Computed values

double perovskite Sr2GdRuO6 was studied in DFT-r2SCAN, where its isochoric heat capacity (50 K) equals 42 J/(mol K), its isochoric heat capacity (100 K) equals 101 J/(mol K), its isochoric heat capacity (200 K) equals 172 J/(mol K), its isochoric heat capacity (298 K) equals 205 J/(mol K), its isochoric heat capacity (600 K) equals 236 J/(mol K) and its isochoric heat capacity (1000 K) equals 244 J/(mol K).
monoclinic La2SiO4(CN2) (space group P21/c) was studied in DFT-r2SCAN, where its isochoric heat capacity (50 K) equals 33 J/(mol K), its isochoric heat capacity (100 K) equals 83 J/(mol K), its isochoric heat capacity (200 K) equals 142 J/(mol K), its isochoric heat capacity (298 K) equals 174 J/(mol K), its isochoric heat capacity (600 K) equals 217 J/(mol K) and its isochoric heat capacity (1000 K) equals 235 J/(mol K).
Within DFT-r2SCAN, tetragonal PbO2 (space group I41/amd) is found to have an isochoric heat capacity (50 K) of 16.2 J/(mol K), an isochoric heat capacity (100 K) of 32.4 J/(mol K), an isochoric heat capacity (200 K) of 51.3 J/(mol K), an isochoric heat capacity (298 K) of 61.2 J/(mol K), an isochoric heat capacity (600 K) of 70.8 J/(mol K) and an isochoric heat capacity (1000 K) of 73.2 J/(mol K). In experiments on PbO2 (P42/mnm), the heat capacity is 15.5 cal/(mol K) (297 K, sample dried in air at 160 C).
Within DFT-r2SCAN, monoclinic KH2PO2 (space group C2/c) is found to have an isochoric heat capacity (50 K) of 31.8 J/(mol K), an isochoric heat capacity (100 K) of 58.2 J/(mol K), an isochoric heat capacity (200 K) of 75.0 J/(mol K), an isochoric heat capacity (298 K) of 87.0 J/(mol K), an isochoric heat capacity (600 K) of 114.0 J/(mol K) and an isochoric heat capacity (1000 K) of 130.8 J/(mol K).
tetragonal NaNdO2 (space group I41/amd) was studied in DFT-r2SCAN, where its isochoric heat capacity (50 K) equals 16.8 J/(mol K), its isochoric heat capacity (100 K) equals 43.2 J/(mol K), its isochoric heat capacity (200 K) equals 74.0 J/(mol K), its isochoric heat capacity (298 K) equals 86.0 J/(mol K), its isochoric heat capacity (600 K) equals 96.0 J/(mol K) and its isochoric heat capacity (1000 K) equals 98.4 J/(mol K).
Within r2SCAN+U, trigonal NiTiTeO6 (space group P-31c) is found to have an isochoric heat capacity (50 K) of 18.9 J/(mol K), an isochoric heat capacity (100 K) of 56.7 J/(mol K), an isochoric heat capacity (200 K) of 122.4 J/(mol K), an isochoric heat capacity (298 K) of 162.0 J/(mol K), an isochoric heat capacity (600 K) of 205.2 J/(mol K) and an isochoric heat capacity (1000 K) of 216.9 J/(mol K).
orthorhombic CsNa3P4O12·4H2O (space group Imm2) was studied in DFT-r2SCAN, where its isochoric heat capacity (50 K) equals 106 J/(mol K), its isochoric heat capacity (100 K) equals 230 J/(mol K), its isochoric heat capacity (200 K) equals 387 J/(mol K), its isochoric heat capacity (298 K) equals 483 J/(mol K), its isochoric heat capacity (600 K) equals 624 J/(mol K) and its isochoric heat capacity (1000 K) equals 694 J/(mol K).
Within DFT-r2SCAN, hexagonal Sr5(PO4)3F (space group P63/m) is found to have an isochoric heat capacity (50 K) of 84 J/(mol K), an isochoric heat capacity (100 K) of 195 J/(mol K), an isochoric heat capacity (200 K) of 311 J/(mol K), an isochoric heat capacity (298 K) of 376 J/(mol K), an isochoric heat capacity (600 K) of 466 J/(mol K) and an isochoric heat capacity (1000 K) of 500 J/(mol K).
tetragonal BaSr3S4 (space group P4/mmm) was studied in r2SCAN+rVV10, where its isochoric heat capacity (50 K) equals 63.2 J/(mol K), its isochoric heat capacity (100 K) equals 134.4 J/(mol K), its isochoric heat capacity (200 K) equals 178.4 J/(mol K), its isochoric heat capacity (298 K) equals 189.6 J/(mol K), its isochoric heat capacity (600 K) equals 196.8 J/(mol K) and its isochoric heat capacity (1000 K) equals 198.4 J/(mol K).
orthorhombic Fe5B2 (space group Cmmm) was studied in DFT-r2SCAN, where its isochoric heat capacity (50 K) equals 11.2 J/(mol K), its isochoric heat capacity (100 K) equals 54.6 J/(mol K), its isochoric heat capacity (200 K) equals 111.3 J/(mol K), its isochoric heat capacity (298 K) equals 137.2 J/(mol K), its isochoric heat capacity (600 K) equals 163.1 J/(mol K) and its isochoric heat capacity (1000 K) equals 170.1 J/(mol K).
Within DFT-r2SCAN, monoclinic GdLu3S6 (space group P21/m) is found to have an isochoric heat capacity (50 K) of 67 J/(mol K), an isochoric heat capacity (100 K) of 143 J/(mol K), an isochoric heat capacity (200 K) of 211 J/(mol K), an isochoric heat capacity (298 K) of 230 J/(mol K), an isochoric heat capacity (600 K) of 244 J/(mol K) and an isochoric heat capacity (1000 K) of 248 J/(mol K).
hexagonal CsDyS2 (space group P63/mmc) was studied in r2SCAN+rVV10, where its isochoric heat capacity (50 K) equals 36.4 J/(mol K), its isochoric heat capacity (100 K) equals 66.4 J/(mol K), its isochoric heat capacity (200 K) equals 88.4 J/(mol K), its isochoric heat capacity (298 K) equals 94.4 J/(mol K), its isochoric heat capacity (600 K) equals 98.4 J/(mol K) and its isochoric heat capacity (1000 K) equals 99.2 J/(mol K).
Mn2Hf3S8 (space group C2/m) was studied in DFT-r2SCAN, where its isochoric heat capacity (50 K) equals 79 J/(mol K), its isochoric heat capacity (100 K) equals 177 J/(mol K), its isochoric heat capacity (200 K) equals 268 J/(mol K), its isochoric heat capacity (298 K) equals 296 J/(mol K), its isochoric heat capacity (600 K) equals 317 J/(mol K) and its isochoric heat capacity (1000 K) equals 321 J/(mol K).
Within DFT-r2SCAN, double perovskite Sr2EuRuO6 is found to have an isochoric heat capacity (50 K) of 42 J/(mol K), an isochoric heat capacity (100 K) of 102 J/(mol K), an isochoric heat capacity (200 K) of 173 J/(mol K), an isochoric heat capacity (298 K) of 206 J/(mol K), an isochoric heat capacity (600 K) of 237 J/(mol K) and an isochoric heat capacity (1000 K) of 245 J/(mol K).
Within DFT-r2SCAN, Rb2SrV4O12 (space group P4/nbm) is found to have an isochoric heat capacity (50 K) of 108 J/(mol K), an isochoric heat capacity (100 K) of 201 J/(mol K), an isochoric heat capacity (200 K) of 304 J/(mol K), an isochoric heat capacity (298 K) of 359 J/(mol K), an isochoric heat capacity (600 K) of 431 J/(mol K) and an isochoric heat capacity (1000 K) of 456 J/(mol K).
Zr5Ge3 (space group P63/mcm) was studied in DFT-r2SCAN, where its isochoric heat capacity (50 K) equals 46.4 J/(mol K), its isochoric heat capacity (100 K) equals 123.2 J/(mol K), its isochoric heat capacity (200 K) equals 174.4 J/(mol K), its isochoric heat capacity (298 K) equals 188.0 J/(mol K), its isochoric heat capacity (600 K) equals 196.8 J/(mol K) and its isochoric heat capacity (1000 K) equals 198.4 J/(mol K).
rhombohedral Ba2NCl (space group R-3m) was studied in r2SCAN+rVV10, where its isochoric heat capacity (50 K) equals 43.2 J/(mol K), its isochoric heat capacity (100 K) equals 73.2 J/(mol K), its isochoric heat capacity (200 K) equals 90.4 J/(mol K), its isochoric heat capacity (298 K) equals 95.2 J/(mol K), its isochoric heat capacity (600 K) equals 98.4 J/(mol K) and its isochoric heat capacity (1000 K) equals 99.2 J/(mol K).
bcc Cr was studied in DFT-r2SCAN, where its isochoric heat capacity (50 K) equals 2.0 J/(mol K), its isochoric heat capacity (100 K) equals 10.5 J/(mol K), its isochoric heat capacity (200 K) equals 19.6 J/(mol K), its isochoric heat capacity (298 K) equals 22.3 J/(mol K), its isochoric heat capacity (600 K) equals 24.3 J/(mol K) and its isochoric heat capacity (1000 K) equals 24.7 J/(mol K). Experiment gives Cr (Im-3m) a heat capacity of 23.3 J/(mol K) (bcc, 298 K).
Within DFT-r2SCAN, orthorhombic LiScSiO4 (space group Pnma) is found to have an isochoric heat capacity (50 K) of 8.4 J/(mol K), an isochoric heat capacity (100 K) of 39.2 J/(mol K), an isochoric heat capacity (200 K) of 91.0 J/(mol K), an isochoric heat capacity (298 K) of 120.4 J/(mol K), an isochoric heat capacity (600 K) of 155.4 J/(mol K) and an isochoric heat capacity (1000 K) of 167.3 J/(mol K).
orthorhombic SrTeS3 (space group Pna21) was studied in r2SCAN+rVV10, where its isochoric heat capacity (50 K) equals 45.0 J/(mol K), its isochoric heat capacity (100 K) equals 80.5 J/(mol K), its isochoric heat capacity (200 K) equals 108.0 J/(mol K), its isochoric heat capacity (298 K) equals 116.5 J/(mol K), its isochoric heat capacity (600 K) equals 122.5 J/(mol K) and its isochoric heat capacity (1000 K) equals 124.0 J/(mol K).
Within r2SCAN+U, hübnerite (MnWO4) is found to have an isochoric heat capacity (50 K) of 16.8 J/(mol K), an isochoric heat capacity (100 K) of 47.4 J/(mol K), an isochoric heat capacity (200 K) of 89.4 J/(mol K), an isochoric heat capacity (298 K) of 112.2 J/(mol K), an isochoric heat capacity (600 K) of 137.4 J/(mol K) and an isochoric heat capacity (1000 K) of 144.6 J/(mol K). Experimentally, MnWO4 (P2/c) has a heat capacity of 124.08 J/(mol K) (298 K).
tetragonal FeCr2O4 (space group I41/amd) was studied in r2SCAN+U, where its isochoric heat capacity (50 K) equals 11.2 J/(mol K), its isochoric heat capacity (100 K) equals 38.5 J/(mol K), its isochoric heat capacity (200 K) equals 94.5 J/(mol K), its isochoric heat capacity (298 K) equals 127.4 J/(mol K), its isochoric heat capacity (600 K) equals 160.3 J/(mol K) and its isochoric heat capacity (1000 K) equals 169.4 J/(mol K). Experimentally, FeCr2O4 (Fd-3m) has a heat capacity of 133.6 J/(mol K) (298.15 K, evaluated compilation).
Within DFT-r2SCAN, tetragonal ScCo2Si2 (space group I4/mmm) is found to have an isochoric heat capacity (50 K) of 11.5 J/(mol K), an isochoric heat capacity (100 K) of 45.0 J/(mol K), an isochoric heat capacity (200 K) of 88.0 J/(mol K), an isochoric heat capacity (298 K) of 105.5 J/(mol K), an isochoric heat capacity (600 K) of 119.5 J/(mol K) and an isochoric heat capacity (1000 K) of 122.5 J/(mol K).
Within r2SCAN+rVV10, monoclinic C6H8KN5O2 (space group C2/c) is found to have an isochoric heat capacity (50 K) of 62 J/(mol K), an isochoric heat capacity (100 K) of 112 J/(mol K), an isochoric heat capacity (200 K) of 174 J/(mol K), an isochoric heat capacity (298 K) of 229 J/(mol K), an isochoric heat capacity (600 K) of 359 J/(mol K) and an isochoric heat capacity (1000 K) of 438 J/(mol K).
Co2GaAl (space group Fm-3m) was studied in DFT-r2SCAN, where its isochoric heat capacity (50 K) equals 10.4 J/(mol K), its isochoric heat capacity (100 K) equals 43.2 J/(mol K), its isochoric heat capacity (200 K) equals 77.6 J/(mol K), its isochoric heat capacity (298 K) equals 88.8 J/(mol K), its isochoric heat capacity (600 K) equals 96.8 J/(mol K) and its isochoric heat capacity (1000 K) equals 98.8 J/(mol K).
monoclinic Ca2ZrMoO6 (space group P21/c) was studied in r2SCAN+U, where its isochoric heat capacity (50 K) equals 24 J/(mol K), its isochoric heat capacity (100 K) equals 81 J/(mol K), its isochoric heat capacity (200 K) equals 160 J/(mol K), its isochoric heat capacity (298 K) equals 198 J/(mol K), its isochoric heat capacity (600 K) equals 234 J/(mol K) and its isochoric heat capacity (1000 K) equals 244 J/(mol K).
cubic Cs2CrF6 (space group Fm-3m) was studied in r2SCAN+U, where its isochoric heat capacity (50 K) equals 75.6 J/(mol K), its isochoric heat capacity (100 K) equals 119.7 J/(mol K), its isochoric heat capacity (200 K) equals 170.1 J/(mol K), its isochoric heat capacity (298 K) equals 193.5 J/(mol K), its isochoric heat capacity (600 K) equals 215.1 J/(mol K) and its isochoric heat capacity (1000 K) equals 221.4 J/(mol K).
Within DFT-r2SCAN, NdOsSi3 (space group I4mm) is found to have an isochoric heat capacity (50 K) of 29.5 J/(mol K), an isochoric heat capacity (100 K) of 65.5 J/(mol K), an isochoric heat capacity (200 K) of 99.5 J/(mol K), an isochoric heat capacity (298 K) of 112.0 J/(mol K), an isochoric heat capacity (600 K) of 121.0 J/(mol K) and an isochoric heat capacity (1000 K) of 123.5 J/(mol K).
orthorhombic PbO (space group Pnma) was studied in r2SCAN+rVV10, where its isochoric heat capacity (50 K) equals 17.2 J/(mol K), its isochoric heat capacity (100 K) equals 28.0 J/(mol K), its isochoric heat capacity (200 K) equals 40.0 J/(mol K), its isochoric heat capacity (298 K) equals 44.6 J/(mol K), its isochoric heat capacity (600 K) equals 48.4 J/(mol K) and its isochoric heat capacity (1000 K) equals 49.4 J/(mol K). Measurements on PbO (phase not stated) find a heat capacity of 45.77 J/(mol K) (298 K).
Within DFT-r2SCAN, cubic LiInRh4O8 (space group F-43m) is found to have an isochoric heat capacity (50 K) of 27 J/(mol K), an isochoric heat capacity (100 K) of 83 J/(mol K), an isochoric heat capacity (200 K) of 193 J/(mol K), an isochoric heat capacity (298 K) of 258 J/(mol K), an isochoric heat capacity (600 K) of 322 J/(mol K) and an isochoric heat capacity (1000 K) of 339 J/(mol K).
trigonal MgHgS2 (space group P3m1) was studied in DFT-r2SCAN, where its isochoric heat capacity (50 K) equals 30.4 J/(mol K), its isochoric heat capacity (100 K) equals 55.2 J/(mol K), its isochoric heat capacity (200 K) equals 82.0 J/(mol K), its isochoric heat capacity (298 K) equals 90.8 J/(mol K), its isochoric heat capacity (600 K) equals 97.6 J/(mol K) and its isochoric heat capacity (1000 K) equals 98.8 J/(mol K).
As2TeSe2 (space group C2/m) was studied in r2SCAN+rVV10, where its isochoric heat capacity (50 K) equals 53.5 J/(mol K), its isochoric heat capacity (100 K) equals 93.5 J/(mol K), its isochoric heat capacity (200 K) equals 115.0 J/(mol K), its isochoric heat capacity (298 K) equals 120.0 J/(mol K), its isochoric heat capacity (600 K) equals 123.5 J/(mol K) and its isochoric heat capacity (1000 K) equals 124.5 J/(mol K).